[r²SCAN+U] molybdenum tetrafluoride (#229): calculated minimum vertical gap between the valence and conduction bands = 3.21 eV
[DFT-PBEsol] Ti2VC3 (#139): N(E) within ~0.2 eV of EF = 0.354 states/eV per atom, VRH shear modulus G = 203.1 GPa, VRH Young's modulus = 492.3 GPa, elastic stiffness constant C11 = 537.9 GPa, elastic stiffness constant C12 = 186.2 GPa, elastic stiffness constant C13 = 126.5 GPa
[revTPSS] HgAs2O6 (P-31m): average volume per atom = 11.8 A^3/atom; vs experimental value: volume = 11.28 Å³/atom (293 K, diffraction)
[DFT-PBEsol] Ga3InN (#221): N(E) within ~0.2 eV of EF = 0.461 states/eV per atom, orientationally averaged unscreened plasma frequency = 5.965 eV, ⟨ρλ⟩ (orientational average) = 9.996 10⁻¹⁶ Ω m²